Simulation summary

According to GGA-PBEsol, tetragonal LaC2 has a resistivity times mean free path, ρλ (in the basal plane) of 14.17 10⁻¹⁶ Ω m² and a resistivity times mean free path, ρλ (along c) of 9.815 10⁻¹⁶ Ω m².
According to r2SCAN+U, MnSeO3 (R3c, rhombohedral) has a density of 4.73 g/cm³ and an energy above competing phases of 107 meV/atom.
At the GGA-PBE level, ordered Mg0.75Zn0.25O (I4/mmm, tetragonal) (+1.2% biaxial strain in the (001) plane) shows a computed band gap of 2.37 eV.
According to LDA, the tantalum vanadium nitride TaVN (P3m1, trigonal) (on the lattice of TaVC) has a density of states within about 0.2 eV of the Fermi level of 0.477 states/eV per atom and a mean Fermi velocity of 4.673 10⁵ m/s.
At the GGA-PBEsol level, neutral In_Al in magnesium indium aluminum oxide MgInAlO4 (R3m, rhombohedral) (28-atom cell) shows a computed widest gap near the Fermi level of 2.426 eV and a computed gap between filled and empty levels of 2.426 eV.
At the PBEsol level, Si: silicon with 3 H added and 1 Si removed, in charge state +1, structure d4749e shows an energy from the start of -2.23 eV.
In the lab, TmHg (Pm-3m) shows a volume of 23.96 Å³/atom (diffraction). According to r²SCAN, the Tm-Hg compound TmHg (Pm-3m, cubic) has a volume of 24.1 Å³/atom.
At the r²SCAN level, the potassium platinum hydride K4PtH6 (R-3m, rhombohedral) shows a density of 2.05 g/cm³, an energy above competing phases of 68 meV/atom, a cohesive energy of 2.45 eV/atom and a states at Fermi level of 0.20 per eV per atom.
At the PBE+U level, the iron oxide Fe3O4 (Imma, orthorhombic) shows a computed band gap of 0.57 eV.
According to r2SCAN+rVV10, the manganese thallium sulfide Mn2Tl15S3 (R-3m, rhombohedral) has a formation energy of -0.25 eV/atom.
At the r²SCAN level, BaSrCoMnO5 (Pmmm, orthorhombic) shows a density of states within about 0.4 eV of the Fermi level of 0.193 states/eV per atom, a spin polarisation near the Fermi level of -14.81 % and a largest spin moment on one atom of 3.165 μB.
According to r²SCAN, cation-ordered wurtzite Zn3WN4 has a volume of 12.2 Å³/atom.